DFT-r2SCAN predicts that Ag6Si in P4/mmm has a frequency of the lowest Γ-point optical mode (negative values denote imaginary frequencies) of 77.00 cm-1. DD-r2SCANH with spin-orbit coupling predicts that (BF$_3$)(SeOF$_2$)(CF$_4$)$_2$ in P1 has a computed bandgap energy of 10.63 eV. DFT-HSE06 predicts that IrCu$_3$Al$_2$ in Cmmm has a frequency of the lowest Γ-point optical mode (negative values denote imaginary frequencies) of 116.4 cm-1. DFT-HSE06 gives an Y–W defect pair (Y$_\text{Hf}$–W$_\text{Hf}$) in hafnium zirconate in Pc (compositionally ordered alloy) (remark: the host may rearrange around Y_Hf(+1)) an association energy for Fermi level at the host's own trapped hole's level (energy cost of separating the pair) of 0.06 eV. DFT-r2SCAN predicts that Bi$_4$Po$_2$O$_9$Br$_2$ in P4mm has a r2SCAN band gap without spin-orbit coupling of 2.18 eV. DFT-r2SCAN predicts that SrEuZn$_2$O$_2$S$_2$ in P3m1 has an average QTAIM charge of Sr of 1.56 e, an average QTAIM charge of Eu of 1.57 e, an average QTAIM charge of Zn of 1.01 e, an average QTAIM charge of O of -1.40 e and an average QTAIM charge of S of -1.18 e. DFT-HSE06 predicts that Zr$_4$ZnAg$_3$In$_4$ in Imm2 has an enthalpy of formation of -0.26 eV per atom. DFT (LDA) predicts that Bi3S3Se2 in I4/mmm (remark: doubtful: this method may have relaxed the cell to another structure than the given one) has an enthalpy of formation of -0.30 eV per atom. DFT-r2SCAN predicts that CuAl$_2$AsSe$_2$ in I-4m2 has a specific heat capacity at 300 K of 0.390 J g⁻¹ K⁻¹. DFT-HSE06 gives BaY$_2$NiO$_5$ in Immm a computed smallest valence-to-conduction band separation at the same k-point of 3.87 eV. As measured, BaY2NiO5 (Immm) has a band gap of 2.3 eV (photoemission and inverse photoemission). DFT-r2SCAN predicts that Th$_2$Hg in I4/mcm has an enthalpy of formation of -0.20 eV per atom. r2SCAN with HSE06 band edges gives antisite Y on the Sb sublattice in double perovskite Ba$_2$YSbO$_6$ in Fm-3m (under the most favorable growth conditions for the defect) a formation energy at the VBM for charge state +1 of 3.22 eV, a formation energy at the VBM for charge state 0 of 3.19 eV, a formation energy at the VBM for charge state -1 of 4.15 eV and a formation energy at the VBM for charge state -2 of 5.32 eV. r2SCAN+rVV10 predicts that TiMo$_2$Se$_4$S$_2$ in P3m1 has an average QTAIM charge of Ti of 1.78 e, an average QTAIM charge of Mo of 1.07 e, an average QTAIM charge of Se of -0.52 e and an average QTAIM charge of S of -0.91 e. r2SCAN+rVV10 predicts that wolframite-type manganese tungsten oxide has an elastic constant C$_{33}$ of 284 GPa, an elastic constant C$_{44}$ of 69.6 GPa and an elastic constant C$_{66}$ of 43.7 GPa. r2SCAN+rVV10 predicts that palladium(II) sulfite in P2$_1$/m (300 K) has a frequency at 50% cumulative lattice thermal conductivity of 56 cm-1. r2SCAN+rVV10 predicts that Ba3SiS5 in I4/mcm has a per-atom electron population of the occupied Ba(5p) states of 6.0, a centre of gravity of the occupied Ba 5p states with respect to the top of the valence band of -12.32 eV, a per-atom electron population of the occupied Si(3p) states of 2.3, a per-atom electron population of the occupied S(3p) states of 5.2 and a centre of gravity of the occupied S 3p states with respect to the top of the valence band of -2.08 eV. DFT-r2SCAN predicts that Y$_2$C$_3$N$_6$ in C2/m has a Voigt–Reuss–Hill shear modulus of 46.67 GPa, a VRH Young's modulus of 122.6 GPa, a Poisson's ratio (Voigt–Reuss–Hill average) of 0.314, a longitudinal sound speed in the polycrystalline material of 6.982 km/s and a transverse wave speed c$_T$ in a polycrystalline solid of 3.637 km/s. vdW-DF3-opt2 gives Hf2GaSb3 in P-4m2 (at 1.5 GPa) a computed bandgap energy of 0.00 eV. r2SCAN+rVV10 gives SnPb$_3$Ge$_4$ in P3m1 a density of states within about 0.2 eV of the Fermi energy of 0.235 states/eV per atom. r2SCAN+rVV10 predicts that Ca5Si2N6 in C2/c has a computed bandgap energy of 2.67 eV. r2SCAN+rVV10 predicts that ZnCr$_2$Te$_4$ in Fd-3m has a K$_0$ of 61 GPa. r2SCAN with HSE06 band edges predicts that La substituting for Ca in perovskite calcium titanium trioxide in Pnma (under the most favorable growth conditions for the defect) (remark: further charges may be stable; By its imaginary polar vibration the perfect crystal would distort at 0 K, and these numbers are for the undistorted form) has an E$_{form}$ (E$_F$ at midgap) of -1.76 eV. DFT-r2SCAN predicts that Ba$_2$AgGe$_3$ in Fmmm has an imaginary part of the dielectric constant due to interband transitions at 3 eV of 13 and an imaginary part of the dielectric constant due to interband transitions at 5 eV of 7.0. DFT-r2SCAN predicts that Bi$_3$O$_4$F in P2/c has a bulk modulus (K) of 32.1 GPa.